Computed values

| compound | space group | case | method | average volume per atom [Å³/atom] | observed |
|---|---|---|---|---|---|
| O3-NaFeO2 | - | - | r²SCAN+U | 10.6 | NaFeO2 (Pna21): volume = 13.60 Å³/atom (diffraction) |
| Mo5O14 | P-1 | - | r²SCAN+U | 15.0 | - |
| NaGdTi2O6 | Pmn2_1 | - | r²SCAN | 11.1 | - |
| Rb4ClBr3 | Pm-3m | -1.2% uniaxial deformation along [110] | PET-MAD-S 1.6+D3(BJ) (machine-learned potential) | 39.1 | - |